Simulation summary

At the r2SCAN level, CeRh3 (Pm-3m) shows a shear modulus of 76 GPa and a Young's modulus E of 200 GPa.
According to r2SCAN+rVV10, C28H28Cl2Sn2 (P-1) has a shear modulus of 3.6 GPa, a Young's modulus E of 9.5 GPa, a Poisson ratio (ν) of 0.34, a mass density of 1.75 g/cc, an incompressibility K of 8.6 GPa and an elastic anisotropy (universal index) of 6.7.
Measurements on Y2SiO5 (C2/c) find a Poisson's ratio of 0.31 (polycrystal, impulse excitation) and a bulk modulus of 108 GPa (polycrystal, impulse excitation). Measurements on Y2SiO5 (X2, C2/c) find a shear modulus of 47 GPa (ceramic). Measurements on Y2SiO5 (monoclinic C2/c) find a density of 4.44 g/cm³ (single crystal). Measurements on Y2SiO5 (phase not stated) find a Young's modulus of 123 GPa. At the r2SCAN level, X1 phase yttrium oxyorthosilicate shows a shear modulus of 63.0 GPa, a Young's modulus E of 166 GPa, a Poisson ratio (ν) of 0.32, a mass density of 4.75 g/cc, an incompressibility K of 150 GPa and an elastic anisotropy (universal index) of 0.35.
According to r2SCAN+U, Ba16CrV7F48 (P-1) has a shear modulus of 17 GPa and a Young's modulus E of 46 GPa.
At the r2SCAN level, double perovskite Sr2TmRuO6 shows a shear modulus of 78.0 GPa, a Young's modulus E of 201 GPa, a Poisson ratio (ν) of 0.29, a mass density of 6.71 g/cc, an incompressibility K of 157 GPa and an elastic anisotropy (universal index) of 0.24.
At the r2SCAN level, intermetallic LaYAu3 (Cmcm, no. 63) shows a shear modulus of 19.0 GPa, a Young's modulus E of 52.9 GPa, a Poisson ratio (ν) of 0.39, a mass density of 11.2 g/cc, an incompressibility K of 78.2 GPa and an elastic anisotropy (universal index) of 1.3.
At the r2SCAN level, ordered MnGa0.5Al0.5 (P4/mmm, no. 123) shows a shear modulus of 74.8 GPa, a Young's modulus E of 180 GPa, a Poisson ratio (ν) of 0.20, a mass density of 6.14 g/cc, an incompressibility K of 100 GPa and an elastic anisotropy (universal index) of 0.79.
At the r2SCAN level, CuNpS2 (copper neptunium sulfide) (P21/c, no. 14) shows a shear modulus of 43 GPa and a Young's modulus E of 109 GPa.
At the r2SCAN level, hexagonal MnPtGa shows a shear modulus of 48 GPa and a Young's modulus E of 129 GPa.
At the r2SCAN level, Ni8SiP2 (Immm) shows a shear modulus of 77.9 GPa, a Young's modulus E of 208 GPa, a Poisson ratio (ν) of 0.34, a mass density of 7.90 g/cc, an incompressibility K of 214 GPa and an elastic anisotropy (universal index) of 0.36.
At the r2SCAN+rVV10 level, CuZn(OH)3Cl (P21/m, no. 11) shows a shear modulus of 23.5 GPa, a Young's modulus E of 60.2 GPa, a Poisson ratio (ν) of 0.28, a mass density of 3.65 g/cc, an incompressibility K of 42.5 GPa and an elastic anisotropy (universal index) of 1.0.
At the r2SCAN level, Li2UO4 (Pnma) shows a shear modulus of 43.6 GPa, a Young's modulus E of 111 GPa, a Poisson ratio (ν) of 0.27, a mass density of 6.44 g/cc, an incompressibility K of 80.4 GPa and an elastic anisotropy (universal index) of 0.59.